Computed values

Within r2SCAN+rVV10, Ba6Bi2SbN in P21/c is found to have an out-of-plane hole effective mass (⊥ ab) of 0.87 m_0, a hole mass along the b-axis of 1.7 m_0 and an a-axis hole effective mass of 2.0 m_0.

Within r2SCAN+rVV10, glassy silicon calcium oxynitride (Si0.77Ca0.23O0.674N0.73) (remark: a learned potential made the glass) is found to have a c_v (harmonic, 500 K) of 0.925 J g⁻¹ K⁻¹ and a c_v (harmonic, 600 K) of 0.983 J g⁻¹ K⁻¹.

La2Pt4CuSn3 in P-4m2 was studied in r2SCAN, where its Im ε_inter at ħω = 0.5 eV equals 60, its Im ε_inter at ħω = 0.75 eV equals 46, its Im ε_inter at ħω = 1 eV equals 25, its Im ε_inter at ħω = 1.25 eV equals 21, its Im ε_inter at ħω = 1.5 eV equals 18 and its Im ε_inter at ħω = 2 eV equals 15.

cubic MnRh2Zn in No. 225 was studied in r2SCAN, where its shear modulus G equals 83.5 GPa, its elastic modulus equals 218 GPa, its lateral contraction ratio ν equals 0.31, its mass per unit volume equals 10 g/cm^3, its bulk modulus −V(∂P/∂V) equals 187 GPa and its universal elastic anisotropy index equals 1.2.

Within PBEsol, orthorhombic ScMg2 in No. 63 is found to have a lowest optical phonon frequency at Γ (imaginary shown as negative) of 130.9 cm⁻¹.

Within r2SCAN, monoclinic TlSmW2O8 in No. 15 is found to have an average QTAIM atomic volume of Tl of 25.8 Å3, an average QTAIM atomic volume of Sm of 14.9 Å3, an average QTAIM atomic volume of W of 9.2 Å3 and an average QTAIM atomic volume of O of 13.2 Å3.

Within HSE06, monoclinic Ag3Cu2 in No. 12 is found to have a mean atomic volume of 15.5 Å³ per atom.

rhombohedral Y3In3TiS8 in No. 166 was studied in r2SCAN+rVV10, where its λ at the reflectance dip equals 590 nm and its reflectivity at the bottom of the spectral dip equals 23 %.

Within vdW-DF3-opt2, hexagonal TiRu2 in No. 187 is found to have a N(E) within ~0.2 eV of E_F of 1.255 states/eV per atom.

Within r2SCAN, tetragonal Mg2AgGa in No. 123 (remark: metallic, and in good metals electrons carry most of the heat) is found to have a B/G of 2.87, a longitudinal wave velocity of 4.21 km s⁻¹, a speed of sound (transverse waves) of 2.05 km s⁻¹, a mean sound speed of 2.31 km s⁻¹, a Debye temperature (Θ_D) of 261 K and a glass limit of κ_lat of 0.67 W/mK.

Within r2SCAN, La3CeO4Se3 in Amm2 is found to have an enthalpy of formation of -3.11 eV per atom.

Within r2SCAN+rVV10, a (010) slab of monoclinic NaBr·2H2O in No. 14 (terminated by H over O) is found to have a mean in-plane tensile surface stress of 0.0 N/m.

Within PBEsol, cubic PbNbO3 in No. 221 is found to have a polycrystalline Poisson's ratio ν (Hill average) of 0.418.

Within r2SCAN, tetragonal LaScPd in No. 129 is found to have an orbital-resolved DOS at E_F for La 5d (eV⁻¹ per La atom) of 1.42, an orbital-resolved DOS at E_F for La 4f (eV⁻¹ per La atom) of 0.092, an orbital-resolved DOS at E_F for Sc 3d (eV⁻¹ per Sc atom) of 0.95 and an orbital-resolved DOS at E_F for Pd 4d (eV⁻¹ per Pd atom) of 0.13.

tetragonal ErBi2O4Br in No. 123 (at 600 kelvin) was studied in r2SCAN, where its 100 × F_cubic/F_harmonic at classical thermal displacements equals 21, its percentage contribution of four-phonon processes to the scattering of heat-carrying phonons equals 16 and its Wigner coherence term as a percentage of total κ_L equals 10.

Within r2SCAN+rVV10 with HSE06 band edges, monolayer α-In2Se3 (octahedral In down) on RuAl(110) (remark: the sheet didn't stay whole; this method failed a lab check: a barrier's change between two contacts, against spectra) is found to have a barrier height Φ_Bn of -0.272 eV and a barrier height Φ_Bp of 1.81 eV.

Within r2SCAN, YMnSn2 in Pbam is found to have a 4d orbital population per Y atom (occupied states) of 2.2, an E_F-referenced center of mass of the occupied Y 4d partial DOS of -2.22 eV, a 3d orbital population per Mn atom (occupied states) of 5.5, an E_F-referenced center of mass of the occupied Mn 3d partial DOS of -3.27 eV, a 5s orbital population per Sn atom (occupied states) of 1.4 and an E_F-referenced center of mass of the occupied Sn 5s partial DOS of -7.55 eV.

hexagonal MnMoSe4 in No. 187 was studied in r2SCAN+rVV10, where its VB1–VB2 splitting in the spin channel of the VBM equals 0.00 eV.

Ag2In2TeS3 in C2 was studied in PBEsol, where its calculated bandgap equals 0.20 eV.

cubic Pd3Pb in No. 221 was studied in LDA (remark: doubtful: it includes the strain energy of another functional's geometry), where its enthalpy of formation equals -0.29 eV per atom. Measurements on it find a formation enthalpy of -118 kJ/mol (by direct synthesis calorimetry).

Within r2SCAN, Pd6CuZn2 in P42/mnm is found to have an Im ε_inter at ħω = 3 eV of 11 and an Im ε_inter at ħω = 5 eV of 5.7.

Within r2SCAN+rVV10, monoclinic VSn2Se4Te2 in No. 12 (at the lattice parameters of VPt2Se4Te2) is found to have a N(E) within ~0.2 eV of E_F of 0.505 states/eV per atom, a spin polarization P close to the Fermi level of 34.61 % and a largest on-site spin moment of 1.855 μ_B.

trigonal Mg2V4CN in No. 164 was studied in r2SCAN, where its N(E) within ~0.2 eV of E_F equals 0.586 states/eV per atom.

Within r2SCAN, hexagonal CdO in No. 194 is found to have a first-neighbor distance r(Cd–O) of 2.23 Å.

Within PBEsol, a (010) slab of monoclinic MgCdS2 in No. 8 (10.2 Å slab) is found to have a surface electron affinity of 3.89 eV.

trigonal CsNaNpF6 in No. 163 was studied in r2SCAN, where its mean atomic volume equals 22.4 Å³ per atom.

Within r2SCAN+rVV10, triclinic C7H10O5 in No. 1 is found to have a highest phonon frequency ω_max of 3275 cm⁻¹, a highest zone-center longitudinal optical phonon frequency of 3272 cm⁻¹, an average phonon frequency of 1184 cm⁻¹, a Debye temperature from the mean phonon frequency of 2272 K, a largest gap in the vibrational density of states (VDOS) of 1078 cm⁻¹ and a zero-point energy of 220.2 meV atom⁻¹.

SmRhSi3 in I4mm was studied in r2SCAN, where its elastic constant C11 equals 203 GPa, its elastic constant C12 equals 82.6 GPa, its elastic constant C13 equals 90.8 GPa, its elastic constant C33 equals 228 GPa, its elastic constant C44 equals 68.2 GPa and its elastic constant C66 equals 55.7 GPa.

La3Ga2 in P4/mbm was studied in r2SCAN, where its average net Bader charge per La atom equals 0.97 e and its average net Bader charge per Ga atom equals -1.45 e.

Electrons in the conduction band of cubic K3AlF6 in No. 225 was studied in HSE06 + SOC, where its thermopower S with 1e+18 carriers/cm³ at 600 K equals -507 uV/K, its thermopower S with 1e+19 carriers/cm³ at 600 K equals -311 uV/K and its thermopower S with 1e+20 carriers/cm³ at 600 K equals -133 uV/K.

akimotoite (MgSiO3) (at 600 kelvin) was studied in r2SCAN, where its phonon thermal conductivity along the a axis equals 13 W/mK, its phonon thermal conductivity along b equals 13 W/mK and its κ_L along c equals 8.9 W/mK.

tetragonal ScAlN2 in No. 129 was studied in MACE-MPA-0+D3(BJ) (machine-learned potential), where its enthalpy of formation equals -1.64 eV per atom.